compound & symmetry & system & functional & remark & result & experiment \\
\hline
hcp Y & P6$_{3}$/mmc, hexagonal & - & PBE & - & volume per atom 33 A^3/atom & volume = 33.79 Å³/atom (diffraction) \\
Nb2O5 & I41/amd & - & r²SCAN with independent particles and HSE06's gap, where absorption reaches 1 per μm & by direct transitions alone, 0.85 eV above the indirect gap & photon energy at which the absorption coefficient reaches 1 μm⁻¹ 3.85 eV & - \\
β′-AgCd & - & under 3 GPa & WC & - & density of electronic states g(E) within roughly 0.2 eV on either side of the Fermi level 0.245 states/eV per atom; avg. Fermi velocity v$_{F}$ 14.70 10⁵ m/s & - \\
CdSiN2 & R3m & -1% biaxial strain in the (0001) plane & PBEsol & - & lowest Γ-point phonon frequency excluding acoustic modes (imaginary reported as negative) 112.4 1/cm & - \\
Al6 Cu1 & R$\bar{3}$, rhombohedral & - & LDA & - & volume per atom 15 A^3/atom & - \\
Fe3Zn2Ge & P6/mmm & - & r2SCAN & - & magnetic moment 1.1 Bohr magnetons per atom & - \\
γ-VH$_{2}$ & - & - & r2SCAN & - & ρ(300 K) 14 μΩ·cm & - \\
Al9 Os3 Th2 & Cmcm, orthorhombic & - & r2SCAN & - & magnetic moment 0.0 Bohr magnetons per atom & - \\
SrZn & Cmcm & - & r2SCAN & - & magnetic moment 0.1 Bohr magnetons per atom & - \\
F1 Lu1 Te1 & Pnma, orthorhombic & - & DD-r²SCANH with spin-orbit coupling & - & difference between the lowest direct and fundamental band gaps (E$_{dir}$ − E$_{g}$) in DD-r2SCANH 0.37 eV & - \\
rutile ZnF$_{2}$ & P4$_{2}$/mnm, tetragonal & - & PET-OMAD-S (machine-learned potential) & - & lowest Γ-point phonon frequency excluding acoustic modes (imaginary reported as negative) -40.57 1/cm & - \\
CaPb2TeO6 & P21/c & - & r²SCAN+rVV10 & - & formation energy -1.8 eV/atom & - \\
Br3 I1 Zr2 & P2$_{1}$/m, monoclinic & - & r²SCAN+rVV10 & - & mass density 5.50 g/cc; formation energy with respect to competing phases 17 meV/atom; cohesive energy E$_{c}$ 4.36 eV/atom & - \\
Mg3 Mn1 O4 & I4/mmm, tetragonal & - & r²SCAN+U & - & mass density 4.06 g/cc; formation energy with respect to competing phases 24 meV/atom & - \\
beta-AgAlO$_{2}$ & - & - & r²SCAN+rVV10 & - & volume per atom 13 A^3/atom & volume = 12.73 Å³/atom (diffraction) \\
F6 K1 Nb1 & F$\bar{4}$3m, cubic & - & PBE0 & - & theoretical direct gap E$_{g}$^dir 8.67 eV; mass density 2.45 g/cc; formation energy with respect to competing phases 72 meV/atom & - \\
Cd1 Te1 & - & (001) biaxial strain, ε$_{∥}$ = +2%, ε$_{⊥}$ = 0 & Stillinger-Weber (force field) & - & lowest Γ-point phonon frequency excluding acoustic modes (imaginary reported as negative) 163.8 1/cm & - \\
Cd2 I1 P1 & P$\bar{4}$2c, tetragonal & - & r2SCAN & - & volume per atom 32 A^3/atom & - \\
N2 S1 Y2 Zn1 & P6$_{3}$/mmc, hexagonal & - & G0W0 from r²SCAN & - & smallest direct energy gap from single-shot GW with r²SCAN orbitals and eigenvalues 3.64 eV; G₀W₀/r²SCAN gap difference E$_{g}$(direct) − E$_{g}$(fundamental) 0.34 eV & - \\
O2 Os1 & P4$_{2}$/mnm, tetragonal & - & PBEsol & - & elastic stiffness coefficient c$_{33}$ 691.2 GPa; elastic stiffness coefficient c$_{44}$ 103.3 GPa; Poisson's ratio (Hill) 0.363 & - \\
Na2MgSiSe4 & I-42m & - & at 0 K, r²SCAN+rVV10 & - & largest component of the clamped Pockels tensor 2.18 pm/V; maximum clamped electro-optic figure of merit n³r 23.8 pm/V; clamped n³r/ε in the optimal direction (ε parallel to the applied field) 2.00 pm/V & - \\
C4 Mg1 N4 Se4 Zn1 & R3, rhombohedral & - & r2SCAN & without LO-TO splitting & highest Γ-point phonon frequency 2180 1/cm & - \\
CaMn4O8 & P-1 & - & r²SCAN+U & - & mass density 3.82 g/cc; formation energy with respect to competing phases 58 meV/atom & - \\
Cs1 F3 V1 & P6$_{3}$/mmc, hexagonal & - & r²SCAN+U & - & theoretical direct gap E$_{g}$^dir 3.13 eV & - \\